1. Hf<sub>4</sub>CoBi<sub>2</sub> intermetallic in I4/mcm, no. 140: PBEsol bulk modulus B 93 GPa
2. Nb<sub>2</sub>NiRuSn<sub>2</sub> intermetallic in I-42d, no. 122, electrons as charge carriers: r2SCAN + SOC (remark: The undoped crystal's own electrons and holes change the coefficient by 10 μV/K or more up to 10¹⁹ per cm³ at 600 K and up to 10²⁰ at 900 K, and the second set's often at heavier doping and lower temperature too. Those values hang on the gap, and on giving electrons and holes the same relaxation time. HSE06 gives these bands a gap of 0.58 eV) Seebeck coefficient S at T = 900 K and doping concentration 1e+18 cm⁻³ -59 μV K⁻¹, Seebeck coefficient S at T = 900 K and doping concentration 1e+19 cm⁻³ -146 μV K⁻¹, Seebeck coefficient S at T = 900 K and doping concentration 1e+20 cm⁻³ -268 μV K⁻¹, Seebeck coefficient S at T = 900 K and doping concentration 1e+21 cm⁻³ -123 μV K⁻¹
3. Ca<sub>5</sub>Ge<sub>2</sub>N<sub>6</sub> in C2/c, no. 15: r2SCAN electron band mass 0.33 m0
4. Y<sub>5</sub>Cu<sub>4</sub>Al intermetallic in P4/mmm, no. 123: LDA (remark: doubtful: it includes the strain energy of another functional's geometry) heat of formation -0.24 eV/atom
5. AuNCO in Cmcm: rev-vdW-DF2 cell volume per atom 15.7 Å3/atom
6. CdIn2NpCl8 in P2/m: r2SCAN+rVV10 shortest Cd–Cl bond length 2.45 angstrom, shortest Np–Cl bond length 2.59 angstrom, shortest In–Cl bond length 3.03 angstrom
7. AgBS2 in R3c, S vacancy: HSE06 (remark: further charges may be stable) (2+/0) level relative to the valence band maximum 0.20 eV, (2+/0) level's depth below the conduction band minimum 2.84 eV, (0/−) level relative to the valence band maximum 2.57 eV, (0/−) level's depth below the conduction band minimum 0.47 eV
8. TiFeRhAl intermetallic in F-43m, no. 216, interstitial hydrogen (H<sub>i</sub>), in the growth that favours it most: r2SCAN with HSE06 band edges formation energy for E<sub>F</sub> in the middle of the band gap 1.57 eV
9. In2TeSe in I41/amd: r2SCAN+rVV10 interband contribution to ε<sub>2</sub> at 0.5 eV 34, interband contribution to ε<sub>2</sub> at 0.75 eV 21, interband contribution to ε<sub>2</sub> at 1 eV 6.2, interband contribution to ε<sub>2</sub> at 1.25 eV 2.8, interband contribution to ε<sub>2</sub> at 1.5 eV 1.5, interband contribution to ε<sub>2</sub> at 2 eV 2.2
10. In2GeTe4 in I-42m, holes: HSE06 + SOC maximum PF/τ at 300 K 15 ×10¹⁰ W/(m K² s), maximum PF/τ at 600 K 33 ×10¹⁰ W/(m K² s), maximum PF/τ at 900 K 48 ×10¹⁰ W/(m K² s)
11. Ti2Ta2NbC5 in R3m: r2SCAN Fermi-level density of states 0.29 per eV per atom
12. scandium aluminum oxide (Sc<sub>3</sub>AlO<sub>6</sub>) in R-3, no. 148, (11-23) facet: r2SCAN γ<sub>surf</sub> 1.54 J m-2
13. weberite-type TaLa<sub>3</sub>O<sub>7</sub> in Cmcm, no. 63: r2SCAN shear modulus 75.0 GPa, modulus of elasticity 193 GPa, Poisson coefficient 0.28, crystallographic density D<sub>x</sub> 7.04 g/cm³, hydrostatic bulk modulus 147 GPa, Ranganathan–Ostoja-Starzewski anisotropy index 0.14
14. Ba4SbPO in I4mm, electrons: HSE06 + SOC maximum PF/τ at 300 K 2.7 ×10¹⁰ W/(m K² s), maximum PF/τ at 600 K 7.0 ×10¹⁰ W/(m K² s), maximum PF/τ at 900 K 11 ×10¹⁰ W/(m K² s)
15. sodium copper selenide (NaCuSe) in P4/nmm, no. 129: r2SCAN bulk modulus B 46 GPa
16. Zr3Zn3N in Fd-3m, at 300 K: r2SCAN wavenumber below which vibrational modes carry 50% of the heat current 63 1/cm, wavenumber below which vibrational modes carry 90% of the heat current 142 1/cm
17. Ca3MgGa3 in Cmcm: r2SCAN hyperbolic bandwidth 0.00 eV, mean imaginary part of the interband dielectric function from 800 to 2500 nm 36
18. barium copper antimonide (BaCuSb) in P6<sub>3</sub>/mmc, no. 194: r2SCAN+rVV10 heat of formation -0.84 eV/atom
19. La<sub>4</sub>Ag<sub>3</sub>In<sub>2</sub> intermetallic in C2/m, no. 12: r2SCAN (remark: metallic, and in good metals electrons carry most of the heat) ratio of bulk modulus to shear modulus 2.76, longitudinal elastic wave velocity (v<sub>l</sub>) 3.10 km s⁻¹, S-wave velocity V<sub>S</sub> 1.53 km s⁻¹, average speed of sound 1.72 km s⁻¹, θ<sub>Debye</sub> 169 K, minimal lattice thermal conductivity (k<sub>min</sub>) 0.37 W/(m K)
20. scandium carbide (Sc<sub>6</sub>C) in P-31m, no. 162: r2SCAN DOS within ~0.2 eV of E<sub>F</sub> 1.583 states/eV per atom
21. CoAl<sub>12</sub> intermetallic in Im-3, no. 204, (001) facet, 3.7 Å film: HSE06 (remark: doubtful: it includes the strain energy of another functional's geometry) γ<sub>surf</sub> 1.11 J m-2
22. AgAsO<sub>3</sub> in C2/m, no. 12: PBEsol cell volume per atom 12.2 Å3/atom [experiment: AgAsO3 (Pca21): volume = 13.57 Å³/atom (diffraction)]
23. MnCaSe<sub>2</sub>O<sub>8</sub> in C2/m, no. 12: SCAN+rVV10 heat of formation -1.57 eV/atom
24. strontium platinum aluminum silicide (SrPtAl<sub>2</sub>Si) in I4mm, no. 107: r2SCAN cell volume per atom 19.6 Å3/atom
25. CaIrZnIn intermetallic in C2/m, no. 12: r2SCAN cell volume per atom 20.9 Å3/atom
26. PtCs<sub>2</sub>F<sub>2</sub>Br<sub>2</sub> in Pmm2, no. 25: PBEsol lowest ω<sub>opt</sub>(Γ) (< 0 if imaginary) 45.45 1/cm, average electronic part of the relative permittivity 2.891, orientationally averaged refractive index in the long-wavelength limit 1.700
27. Y2Au4Ga5 in Fmmm: r2SCAN heat of formation -0.53 eV/atom
28. FePdNi intermetallic in Amm2, no. 38: LDA DOS within ~0.2 eV of E<sub>F</sub> 0.834 states/eV per atom, spin polarisation of the electronic states near the Fermi level -68.98 %, maximum atom-resolved spin moment 2.832 μ_B
29. lanthanum ruthenium zinc carbide (La<sub>2</sub>Ru<sub>2</sub>Zn<sub>2</sub>C) in C2/m, no. 12: r2SCAN Re(ε) at 633 nm 1.7, Im(ε) at 633 nm 20
30. LaRhPtAl<sub>5</sub> intermetallic in Imm2, no. 44: r2SCAN unscreened Drude plasma energy 4.81 eV, lowest unscreened intraband plasma energy over electric-field directions 3.99 eV, energy of the lowest plasmon mode 15.01 eV, plasmonic quality factor −ε<sub>1</sub>/ε<sub>2</sub> at 633 nm 0.07, opaque-surface solar absorptance α<sub>sol</sub> 40 %, T<sub>lum</sub> (film thickness 10 nm) 25 %
31. BeSiAsP in Cc: r2SCAN phonon thermal conductivity κ<sub>ph</sub> in the direction where it is highest, from the Boltzmann equation with r2SCAN at 300 K 80.24 W/(m K)
32. BiSbO<sub>4</sub> in Cmmm, no. 65: r2SCAN θ<sub>D</sub> from the mean sound velocity 398.0 K